DFT results

Y8C3Se4S [R-3m] by r²SCAN -> centroid of the occupied S 3p PDOS (EF = 0) -5.43 eV
Mn2Fe5Si8O24 [Pnnm] by r2SCAN+U shifted to the HSE06 gap -> long-wavelength limit of the optical refractive index n∞ 1.77, optical dielectric constant 3.14, index of refraction at 589 nm 1.83, Δn(λ → ∞) 0.072, birefringence value (Δn) at λ = 589 nm 0.156, direct optical absorption onset E_onset at 1 μm⁻¹ 1.75 eV
SrP3 [C2/m] by r²SCAN -> lowest optical phonon frequency at Γ (imaginary shown as negative) 78.05 cm^-1
CdCl2-type NiCl2 by r2SCAN0 (remark: in its own antiferromagnetic order) -> total magnetic moment per atom 0.00 μB/atom
MgTe [R-3m], temperature: 900, bands: hse06, carriers: electrons, doping: 19 by AMSET without the carriers' screening of phonons (r2SCAN's bands fitted to HSE06's, with spin-orbit coupling) -> AMSET electron drift mobility at T = 900 K 12 cm²/(V s), AMSET-calculated n-type mobility at 900 K along the axis with the second-highest mobility 15 cm²/(V s), relative contribution of polar optical phonons to electron scattering in the pure crystal at 900 K 96 %, 1/τ_POP (electrons, pure crystal, 900 K) 333.8 per ps, μe (n = 10¹⁹ cm⁻³, 900 K, AMSET) 11 cm²/(V s), electron conductivity σn at 900 K (10¹⁹ electrons/cm³, AMSET) 18 S/cm
double perovskite Nd2CoMnO6 by r2SCAN+U -> TC without 4f moments 211 K, MFA critical temperature neglecting the 4f magnetic moments 310 K, paramagnetic Curie temperature θp with 4f moments omitted 310 K, bandwidth of the spin-wave dispersion 113 meV, spin-wave stiffness 110 meV Å², exchange stiffness constant 2.3 pJ/m
BiIn2GaS6 [P2_1/m], V_Ga center, under the most favorable growth conditions for the defect by r2SCAN+rVV10 with HSE06 band edges (remark: further charges may be stable) -> energy of formation for net charge -3 with the electron chemical potential at the VBM 6.66 eV
Yb6IrO12 [R-3], 193Ir Mössbauer spectrum by r²SCAN -> isomer shift (IS) at the Ir site relative to Ir metal 0.72 mm/s
RhSc3S6 [R-3] by r²SCAN (remark: doubtful) -> directionally averaged hole effective mass (harmonic mean) 0.491 mₑ
LaCuPI [R-3m] by r2SCAN+rVV10 -> hull distance 33 meV atom⁻¹, cohesive energy per atom 4.56 eV/atom, theoretical density 5.68 g/cm³, formation energy per atom including spin-orbit coupling -1.212 eV/atom
Ba4AlSi3 [Pmm2] by r²SCAN -> DOS at EF 0.31 per eV per atom
Ag2NiRhO4 [P2/m] by r2SCAN+U -> shear modulus 38.2 GPa, E 105 GPa, Poisson's ratio 0.38, theoretical density 7.46 g/cm³, bulk modulus −V(∂P/∂V) 141 GPa, AU 4.6
VCrP2 [Pmc21] by r²SCAN -> shortest V–P bond length 2.37 Å, shortest Cr–P bond length 2.41 Å
B_Ge substitutional impurity at the TiGe2(010)∥Ge(001) interface, impurity sheet density 1.24×10¹⁴ cm⁻² by r²SCAN (remark: another sort of site lies lower; the Fermi level reaches a band edge; an idealized interface; this method failed its lab check) -> electron Schottky barrier height 0.31 eV, p-type Schottky barrier height 0.04 eV
CdVO3 [Pnma] by r2SCAN+rVV10 (remark: the magnetic order is undecided) -> site magnetic moment (max.) 0.71 μ_B, net magnetization 0.18 T, energy of the lowest non-ferromagnetic order relative to the ferromagnetic state 1 meV per magnetic atom; vs observed: net moment 0.2 μB/atom (roughly, at 2 K, by SQUID magnetometry, on a polycrystal)
Co23B6 [Fm-3m] by r²SCAN -> site magnetic moment (max.) 2.23 μ_B, net magnetization 1.44 T, magnitude of the spin polarisation of the Fermi-level density of states 54 %, energy of the lowest non-ferromagnetic order relative to the ferromagnetic state 23 meV per magnetic atom